Calculated properties

With WC, we obtain for tetragonal MgHf2Zr (P4mm) a mean atomic volume of 22.0 Å^3/atom.
Calculations on rhombohedral Bi4Po3 (R-3m) with optB86b-vdW yield a mean atomic volume of 36.1 Å^3/atom.
Calculations on ScZrN (P-6m2) with r²SCAN yield a mean atomic volume of 15.9 Å^3/atom.
Measurements on GeS (Pnma) at ambient pressure find a volume of 20.48 Å³/atom (diffraction). Calculations on orthorhombic GeS (germanium monosulfide) (Imma) (P = 6 GPa) with r2SCAN+D3(BJ) yield a mean atomic volume of 22.2 Å^3/atom.